First-principles data

When h-BN is calculated with GFN1-xTB (tight binding), the volume is 9.3 Å³/atom. In experiments on BN (P63/mmc), the volume is 9.04 Å³/atom (diffraction).
We ran DFT-PBEsol on hexagonal Al₂MnPb [P6₃/mmc, No. 194] and found that its volume is 17.1 Å³/atom.
We ran DFT (LDA) on tetragonal SnZr₂ [I4/mmm, No. 139] and found that its volume is 21.0 Å³/atom.
We ran PET-OMat-S (machine-learned potential) on orthorhombic ordered Hf₁.₅Ti₂.₅Zn [Amm2, No. 38] and found that its volume is 18.3 Å³/atom.
We ran DFT (r2SCAN) on α-Zn2V2O7 [C2/c] and found that its volume is 13.2 Å³/atom. Experimentally, Zn2V2O7 (C2/m) has a volume of 12.71 Å³/atom (diffraction).
When Pb2MgSn2S5 [R-3m] is calculated with PET-OMAD-S (machine-learned potential), the volume is 23.2 Å³/atom.
When triclinic C₆H₈B₂O₄ [P1̄, No. 2] ((010)-plane biaxial strain: +1.2%) is calculated with rVV10, the volume is 8.9 Å³/atom. Experiment gives unstrained C6H8B2O4 (P-1) a volume of 9.30 Å³/atom (293 K, diffraction).
We ran DFT (r2SCAN) on tetragonal Hf₂N₂₃Y₁₉ [P4/mmm, No. 123] and found that its volume is 14.6 Å³/atom.